Computed values

Bi$_{2}$CsCuS$_{4}$ in Cmc2$_{1}$
functional: r2SCAN+rVV10 shifted to the HSE06 gap
static refractive index n(0): 3.19
electronic part of the relative permittivity (ε$_{el}$): 10.2
refractive index at a wavelength of 589 nm: 4.03
long-wavelength refractive-index anisotropy: 0.216
birefringence value (Δn) at λ = 589 nm: 0.814
energy at which direct absorption first reaches 1 per micrometre: 1.33 eV

BaNiAl4 in Pmma
functional: r²SCAN
Im ε$_{inter}$ at ħω = 3 eV: 16
Im ε$_{inter}$ at ħω = 5 eV: 6.6

Au$_{2}$BaIn$_{4}$Pd in R$\bar{3}$m
functional: r²SCAN
G: 8.8 GPa
Young's modulus: 24.9 GPa
negative ratio of transverse to axial strain: 0.42
ρ: 8.96 g/cm3
bulk modulus B: 46.2 GPa
universal anisotropy index A^U: 3.2

Cu2ZnTiS4 in I-42m, at 300 K
functional: r²SCAN
cutoff frequency for 50% of the phonon heat transport in 100 nm grains: 48 cm^-1
cutoff frequency for 90% of the phonon heat transport in 100 nm grains: 102 cm^-1

HfN$_{5}$Sc$_{5}$ in C2/m
functional: r²SCAN
ρ(300 K): 19.9 μΩ·cm

BrI$_{2}$Na$_{3}$ in Cm, P1 configuration
functional: r²SCAN
remark: doubtful: it includes the strain energy of another functional's geometry
ΔE vs. Imm2 order: 1.512 meV per atom

SnSi4Ge2C in Pm, +2% biaxial strain in the (001) plane, other dimensions held
functional: HSE06
lowest optical phonon frequency at Γ (imaginary shown as negative): 62.03 cm^-1

AlCa$_{2}$O$_{7}$PZn in P2$_{1}$
functional: a hybrid's calculation of manganese's light (HSE06 ΔSCF on r2SCAN+U's structure, scaled to measurement)
Mn²⁺ photoluminescence (PL) energy: 2.12 eV

Fe$_{2}$Ge$_{4}$LaY in Pm
functional: r²SCAN
logarithmic derivative of the magnetic moment with respect to volume: 1.53
bulk modulus B: 87.7 GPa

Al$_{4}$Co$_{2}$CuNi in Amm2, In substitutional on Al (In$_{Al}$) (site 1 of 2), 1 of 16 replaced
functional: HISS
density of electronic states g(E) within roughly 0.4 eV on either side of the Fermi level: 0.209 states/eV per atom

B19 PdTi, -3.6% uniaxial deformation along [100]
functional: SevenNet-l3i5 (machine-learned potential)
strain energy E$_{s}$: 6.574 meV per atom
uniaxial stress σ (positive in tension): -3.603 GPa

(O2)Al2F8 in C2
functional: r2SCAN+rVV10
formation enthalpy: -2.56 eV atom⁻¹

CdGa$_{7}$ in Fm$\bar{3}$m
functional: GAM
density of electronic states g(E) within roughly 0.2 eV on either side of the Fermi level: 0.291 states/eV per atom
Voigt–Reuss–Hill shear modulus: 21.77 GPa
isotropic Young's modulus in the Voigt–Reuss–Hill (VRH) scheme: 57.20 GPa
elastic constant C$_{11}$: 62.18 GPa
elastic constant C$_{12}$: 45.69 GPa
elastic constant C$_{44}$: 40.72 GPa

Sc$_{3}$Zr in P$\bar{6}$m2
functional: r²SCAN
μ$_{0M}$: 0.20 T
spin polarization at the Fermi level: -7 %

AlSeF7 in Cc
functional: r²SCAN
average volume per atom: 14.3 A^3/atom

IrPd$_{2}$Sc$_{3}$Sn$_{3}$ in P$\bar{6}$2m
functional: r²SCAN
partial DOS of Sc 3d states at E$_{F}$ per eV and Sc atom: 0.53
partial DOS of Ir 5d states at E$_{F}$ per eV and Ir atom: 0.18
partial DOS of Pd 4d states at E$_{F}$ per eV and Pd atom: 0.095
partial DOS of Sn 5s states at E$_{F}$ per eV and Sn atom: 0.007
partial DOS of Sn 5p states at E$_{F}$ per eV and Sn atom: 0.19

CoAgAl2 in Fm-3m, (110) surface, 6.4 Å film
functional: WC
density of electronic states g(E) within roughly 0.2 eV on either side of the Fermi level: 0.570 states/eV per atom

In$_{2}$Rh$_{3}$Y in P$\bar{3}$m1
functional: r²SCAN
Im ε$_{inter}$ at ħω = 0.5 eV: 55
Im ε$_{inter}$ at ħω = 0.75 eV: 36
Im ε$_{inter}$ at ħω = 1 eV: 35
Im ε$_{inter}$ at ħω = 1.25 eV: 31
Im ε$_{inter}$ at ħω = 1.5 eV: 24
Im ε$_{inter}$ at ħω = 2 eV: 16

LaGaF in R-3m
functional: r2SCAN+rVV10
magnetic moment per atom: 0.00 μB/atom

O$_{12}$Sc$_{6}$Te in R$\bar{3}$, at 4 GPa
functional: PBEsol
photon energy at which the absorption coefficient reaches 10 μm⁻¹: 4.690 eV
reflectance at 589 nm: 15.35 %
refractive index at a wavelength of 589 nm: 2.288
Im(ñ) at 589 nm: 0.000
refractive index at a wavelength of 193 nm: 2.670
Im(ñ) at 193 nm: 1.238

Ag$_{6}$Co in R$\bar{3}$m
functional: MACE-MPA-0 (machine-learned potential)
elastic constant C$_{44}$: 22.51 GPa
ν$_{VRH}$: 0.355
longitudinal sound speed in the polycrystalline material: 3.649 km/s
polycrystalline transverse sound velocity: 1.728 km/s
Debye temperature (elastic): 224.8 K

Ca$_{3}$N$_{6}$SnZr$_{2}$ in C2/m
functional: r²SCAN
lattice vibrational free energy at 50 K: 60 meV per atom
lattice vibrational free energy at 100 K: 59 meV per atom
lattice vibrational free energy at 200 K: 51 meV per atom
lattice vibrational free energy at 298 K: 35 meV per atom
lattice vibrational free energy at 600 K: -53 meV per atom
lattice vibrational free energy at 1000 K: -225 meV per atom

bilayer ZrI$_{2}$
functional: r2SCAN+rVV10
interfacial work of separation: 0.240 J m-2
shear stiffness K$_{s}$: 8.36 GPa/nm
interlayer gap between outermost atomic planes: 3.11 Å

FO$_{3}$ScSr$_{2}$ in P4/nmm, conduction-band electrons
functional: HSE06 with spin–orbit coupling
thermoelectric power at 900 K and a carrier density of 1e+18 cm⁻³: -538 uV/K
thermoelectric power at 900 K and a carrier density of 1e+19 cm⁻³: -341 uV/K
thermoelectric power at 900 K and a carrier density of 1e+20 cm⁻³: -157 uV/K

Ag2MnSeO6 in R3
functional: SevenNet-0+D3(BJ) (machine-learned potential)
average volume per atom: 12.2 A^3/atom

(11$\bar{2}$0) hexagonal lanthanum(III) phosphate surface, terminated by a half-occupied layer of O, with a half-occupied layer of O, a half-occupied layer of La$_{2}$P$_{2}$, a half-occupied layer of O, 2 O, a half-occupied layer of O and LaP beneath, from the bulk band edges
functional: HSE06
VBM depth below vacuum: 8.40 eV

Fe$_{5}$O$_{16}$P$_{4}$ in P$\bar{1}$
functional: r2SCAN+U
bulk modulus B$_{0}$: 74 GPa

GaHgMn$_{2}$ in P4/mmm
functional: PBEsol+SOC
magnetic moment per atom: 1.40 μB/atom

RbTmS$_{2}$ (10$\bar{1}$1) with a ScRh$_{3}$ (100) overlayer
functional: r2SCAN+rVV10
shortest film–substrate distance: 2.27 Å
dipole-induced potential shift at the interface: 2.07 eV

GdO$_{9}$Ta$_{3}$ in C2/m, for T = 300 K
functional: r²SCAN
heat-carrier mean free path (median): 27 nm
thermal-conductivity-weighted median phonon group velocity: 2.8 km/s
median τ$_{ph}$ (heat carriers): 8.6 ps

C$_{15}$H$_{12}$F$_{2}$O$_{2}$ in P$\bar{1}$
functional: HSE06
theoretical energy band gap: 4.06 eV

MnPt2 in Pnma
functional: BEEF-vdW
remark: doubtful: it includes the strain energy of another functional's geometry
formation enthalpy: -0.36 eV atom⁻¹